DFT results

## In₂B₂P₃Sb (R3m, No. 160)
HSE results
remark: doubtful
calculated band gap: 0.36 eV

## Tl2CdSnSe4 (I-42m)
r2SCANh results
calculated band gap: 1.47 eV
expt.: band gap 1.39 eV (optical)